Computed values

Task: estimate the r²SCAN+rVV10 result for Ba2CrCl6 (P-1).
Answer: magnetic moment 0.00 μB per atom

Q: What does r²SCAN give for hexagonal MnMgGe (P-62m, hexagonal)?
A: The density is 4.87 g/cm3, the decomposition energy (negative if stable) is 64 meV atom⁻¹, the cohesive energy of the solid is 3.18 eV atom⁻¹ and the DOS at the Fermi level is 0.41 per eV per atom.

Task: estimate the r²SCAN result for orthorhombic HgF3 (Cmmm, orthorhombic).
Answer: volume 16.7 Å³ per atom

Task: estimate the r²SCAN+rVV10 result for Ni2TiS3 (P63/mmc).
Answer: density 5.10 g/cm3, decomposition energy (negative if stable) 66 meV atom⁻¹, cohesive energy of the solid 4.91 eV atom⁻¹ and DOS at the Fermi level 0.49 per eV per atom

Task: estimate the GGA-PBEsol result for hexagonal yttrium(III) oxide (P-3m1, trigonal).
Answer: static k value 19.3
Experimentally, Y2O3 (Ia-3) has a static permittivity of 15 (approximate value).

Task: estimate the PET-OMAD-S (machine-learned potential) result for cubic SnAgSc (F-43m, cubic) (remark: without LO-TO splitting).
Answer: highest-frequency Γ mode without LO–TO splitting 205 cm^-1

Task: estimate the r²SCAN+rVV10, an upper bound result for orthorhombic Ag2CdO4C (Pmn21, orthorhombic).
Answer: ferroelectric double-well depth 3.9 meV atom⁻¹ and polarisation reversal barrier 3.9 meV atom⁻¹

Task: estimate the HSE06@PBE result for tetragonal magnesium metaniobate (P-421m, tetragonal).
Answer: calculated direct band gap 4.559 eV
In experiments on MgNb2O6 (Pbcn), the optical gap is 4.2 eV (single crystal, 15 K, optical absorption edge).

Task: estimate the r²SCAN result for WIr2Ag (P4/mmm).
Answer: lowest zone-centre optic mode frequency (negative when imaginary) 97.26 cm^-1

Q: What does HSE give for Rh2Ge3S3 (R-3)?
A: The calculated bandgap energy is 0.00 eV.

Task: estimate the PBEsol+DMFT at 600 K with J = 0.6 eV and a fixed double counting result for tetragonal NiFeCaAs2 (I-4m2, tetragonal) (j: 0.6, double counting: fixed, kelvin: 600).
Answer: share of the density of states projected onto magnetic ions at the poorer gap edge in dynamical mean-field theory (0 if there is no gap or a wide band sets it) 0.0 %

Task: estimate the GGA-PBEsol result for trigonal AlIn2P3 (P-3m1, trigonal).
Answer: volume 18.8 Å³ per atom

Q: What does HSE give for tetragonal AgCsCl2 (P4/nmm, tetragonal)?
A: The formation energy from the elements is -1.38 eV atom⁻¹.

Q: What does r²SCAN give for alpha-lead(IV) oxide (Pbcn, orthorhombic)?
A: The volume is 13.7 Å³ per atom.
In the lab, it shows a volume of 13.49 Å³/atom (diffraction).

Task: estimate the GGA-PBE result for monoclinic ZnCdMgO3 (Cm, monoclinic) ([001] axis strained uniaxially by +2%).
Answer: calculated bandgap energy 0.87 eV

Task: estimate the GGA-PBEsol result for rocksalt lithium fluoride (at p = 20 GPa).
Answer: isotropic Poisson ratio (VRH) 0.253, polycrystalline longitudinal sound velocity 9.209 km/s, S-wave velocity of the polycrystalline material 5.296 km/s and elastic Debye temperature θD 929.6 K
In the lab, LiF (Fm-3m) at ambient pressure shows a longitudinal speed of sound of 7.16 km/s and a Debye temperature of 732 K (measured at about half the Debye temperature). In the lab, LiF (NaCl structure, Fm-3m) at ambient pressure shows a transverse speed of sound of 4.305 km/s (polycrystal, derived from elastic constants and density, VRH average). In the lab, LiF (rock salt, Fm-3m) at ambient pressure shows a Poisson's ratio of 0.226 (297 K, adiabatic, Hill average from single-crystal constants, resonance).